Simulation summary

| Crystal | Symmetry | System | Functional | Remark | ω<sub>max</sub>(Γ) [1/cm] | experiment |
|---|---|---|---|---|---|---|
| AlInTe<sub>2</sub> | I4/mcm | - | r2SCAN+rVV10 | has imaginary modes; without LO-TO splitting | 343 | - |
| α-Ge<sub>3</sub>N<sub>4</sub> | - | +3.6% biaxial (11-20) strain at constant perpendicular cell length | GGA-PBEsol | without LO-TO splitting | 805 | unstrained Ge3N4 (Fd-3m): highest zone-centre phonon = 856 cm⁻¹ (powder, Raman spectroscopy) |
| Y<sub>7</sub>LaO<sub>12</sub> | I2<sub>1</sub>2<sub>1</sub>2<sub>1</sub> | - | r²SCAN | without LO-TO splitting | 585 | - |
| LiFePO<sub>5</sub>H | P-1 | - | r2SCAN+U | without LO-TO splitting | 3471 | highest zone-centre phonon = 3270 cm⁻¹ (powder, FTIR absorption in a KBr pellet) |
| AuInSn | Ima2 | - | PET-OMat-S (machine-learned potential) | without LO-TO splitting | 129 | - |
| Ga<sub>5</sub>As<sub>4</sub>Sb | I-4m2 | at the lattice parameters of In<sub>5</sub>As<sub>4</sub>Sb | PET-MAD-S 1.6 (machine-learned potential) | without LO-TO splitting | 222 | - |
| RbHS | Cmcm | P = 6 GPa | r²SCAN | without LO-TO splitting | 2728 | - |
| AlGaSc<sub>3</sub>N<sub>5</sub> | I4mm | - | PET-OMat-S (machine-learned potential) | without LO-TO splitting | 744 | - |
| WZnBa<sub>2</sub>O<sub>6</sub> | Fm-3m | - | r²SCAN | without LO-TO splitting | 813 | highest zone-centre phonon = 822 cm⁻¹ (powder, Raman) |
| InAuTi | F-43m | - | r²SCAN | without LO-TO splitting | 198 | - |
| InSc<sub>3</sub>N<sub>4</sub> | Pm-3m | - | GGA-PBEsol | without LO-TO splitting | 532 | - |
| chalcopyrite CuAlS2 | I-42d | - | r²SCAN | without LO-TO splitting | 442 | highest zone-centre phonon = 446 cm⁻¹ (single crystal, 300 K, Raman scattering) |
| InHf<sub>3</sub>B | Pm-3m | - | GGA-PBEsol | without LO-TO splitting | 639 | - |
| TiZrS2Se2 | P-3m1 | at 6 GPa | r2SCAN+D3(BJ) | without LO-TO splitting | 379 | - |
| Ag<sub>3</sub>AsSe<sub>4</sub> | P-43m | - | r2SCAN+rVV10 | has imaginary modes; without LO-TO splitting | 239 | - |
| fluorite-type SrCl<sub>2</sub> | - | - | MACE-MPA-0+D3(BJ) (machine-learned potential) | without LO-TO splitting | 182 | - |